Crystal  Space group  System  Theory  Calculated bandgap [eV]  experiment
Y3AlSb4  R3m  -  r2SCAN+rVV10  0.00  -
Ra3Tc2O8  R-3m, No. 166  -  HSE  2.74  -
rucklidgeite (PbBi2Te4)  R-3m  -  HSE  0.94  band gap 0.23 eV (an indirect gap, at 17 K, by angle-resolved photoemission, on a single crystal)
ordered Sr0.75Ca0.25S  Cmmm, No. 65  -  DD-RSH-CAM with spin-orbit coupling  4.18  -
ordered Rb0.4Na0.6Br  C2/m, No. 12  -  HSE  5.02  -
Ba4ScRe2O12  R-3m, No. 166  -  r²SCAN  0.00  -
Ca3SF3  R-3, No. 148  -  r²SCAN  1.38  -
rhombohedral perovskite KNbO3  -  +1.5% shear strain between [11-20] and [1-100]  r2SCANh  3.46  -
LaSiP3  P21/c  -  r²SCAN  0.96  -
C6H6N2O4S  Cc  -  r2SCAN+D4  2.94  -
Pb3MoO6  C2/m, No. 12  -3% biaxial strain in the (001) plane, other dimensions held  HSE12s  1.95  -
Ag2FeBr4  I-42m  -  r2SCAN+U+rVV10  2.06  -